Computed values

HfNi2Si2 (100) (space group I4/mmm, tetragonal), 5.6 Å film / WC / work function: 4.48 eV
Li4CdP2 (space group R-3m, rhombohedral) / r2SCAN+rVV10 / energy of formation: -0.60 eV/atom
fcc Th / DFT-PBE / volume: 32.1 Å³/atom; vs measured: volume = 32.86 Å³/atom (diffraction)
Na3TlO2 (space group Pnma, orthorhombic) / DFT (r2SCAN) / net moment: 0.00 μB/atom